Calculated properties

[DFT (PBE)] hexagonal Al₅C₃N [P6₃/mmc, no. 194]: heat of formation = -0.3 eV atom⁻¹
[DFT (r2SCAN)] orthorhombic YTh₂SiN₅ [Pna2₁, no. 33]: heat of formation = -1.8 eV atom⁻¹
[PET-OMat-S (machine-learned potential)] tetragonal BeCu₂S₂ [I4/mmm, no. 139]: heat of formation = 0.3 eV atom⁻¹
[PET-OMAD-S (machine-learned potential)] cubic ordered Ba₀.₈₇₅Sr₀.₁₂₅ [Fm-3m, no. 225]: heat of formation = 0.0 eV atom⁻¹
[r²SCAN+rVV10] rhombohedral Fe₃Nb₃SbTe₃ [R3m, no. 160]: heat of formation = -0.2 eV atom⁻¹
[DFT (r2SCAN)] monoclinic Li₄MgRhO₆ [C2, no. 5]: heat of formation = -1.8 eV atom⁻¹
[DFT (r2SCAN)] orthorhombic ScNiSi₃ [Cmmm, no. 65]: heat of formation = -0.6 eV atom⁻¹
[DFT (PBE)] orthorhombic LuSc₂N₃ [Immm, no. 71]: heat of formation = -1.8 eV atom⁻¹
[DFT (PBEsol)] trigonal ordered Sc₀.₅Al₀.₅N [P3m1, no. 156]: heat of formation = -1.6 eV atom⁻¹
[DFT (r2SCAN)] tetragonal Hf₂Nb₂BC₃ [P4/mmm, no. 123]: heat of formation = -0.8 eV atom⁻¹
[DFT (PBEsol)] tetragonal GaAl₂PN₄ [I-42m, no. 121]: heat of formation = -0.6 eV atom⁻¹
[r²SCAN+rVV10] NiAs-type rhodium monotelluride: heat of formation = -0.3 eV atom⁻¹
[DFT (r2SCAN)] triclinic Cr₂F₅ (chromium(II,III) fluoride) [P-1, no. 2]: heat of formation = -2.9 eV atom⁻¹
[DFT (r2SCAN)] orthorhombic Ba₂ThO₄ [Cmce, no. 64]: heat of formation = -3.4 eV atom⁻¹
[DFT (PBE)] rock salt barium sulfide: heat of formation = -2.1 eV atom⁻¹ [expt.: formation enthalpy -110 kcal/mol (298 K)]
[DFT (PBE)] tetragonal Re₃S₂Br₅ [I-4, no. 82]: heat of formation = -0.5 eV atom⁻¹
[DFT (PBE)] defect chalcopyrite HgAl₂Te₄: heat of formation = -0.4 eV atom⁻¹
[DFT (r2SCAN)] tetragonal LuAgH₂ [P4mm, no. 99]: heat of formation = -0.3 eV atom⁻¹
[PET-OMAD-S (machine-learned potential)] cubic NbW₃ [Fm-3m, no. 225]: heat of formation = 0.0 eV atom⁻¹
[r²SCAN+rVV10] triclinic Cd₂ZnTeO₆ [P-1, no. 2]: heat of formation = -1.4 eV atom⁻¹
[r²SCAN+rVV10] rhombohedral Sr₃P₂S₈ [R-3m, no. 166]: heat of formation = -1.4 eV atom⁻¹
[DFT (r2SCAN)] orthorhombic CoTeSe [Pmn2₁, no. 31]: heat of formation = -0.2 eV atom⁻¹
[r²SCAN+rVV10] tetragonal BiSBr (bismuth sulfobromide) [P4/nmm, no. 129]: heat of formation = -0.5 eV atom⁻¹ [expt.: BiSBr (Pnma): formation enthalpy -168 kJ/mol (at 298 K, from decomposition pressures)]
[DFT (r2SCAN)] Ta2ReTc [P4/mmm]: heat of formation = -0.5 eV atom⁻¹
[DFT (r2SCAN)] hexagonal U₄W₂Co₉B₄ [P6/mmm, no. 191]: heat of formation = -0.2 eV atom⁻¹
[r²SCAN+D4] orthorhombic NbO₂F (niobium dioxyfluoride) [Amm2, no. 38]: heat of formation = -3.0 eV atom⁻¹
[DFT (r2SCAN)] orthorhombic NaMgAlF₆ [Imma, no. 74]: heat of formation = -3.7 eV atom⁻¹
[r²SCAN+rVV10] tetragonal CaMnSn [P4/nmm, no. 129]: heat of formation = -0.6 eV atom⁻¹
[DFT (r2SCAN)] K2LiBi [P6/mmm]: heat of formation = -0.5 eV atom⁻¹
[r²SCAN+U] rhombohedral Sr₂NiIrO₆ [R-3, no. 148]: heat of formation = -2.0 eV atom⁻¹
[DFT (PBE)] cubic TaRe₃ [Pm-3n, no. 223]: heat of formation = 0.1 eV atom⁻¹
[DFT (r2SCAN)] ScNi2H6 [P6/mmm]: heat of formation = -0.3 eV atom⁻¹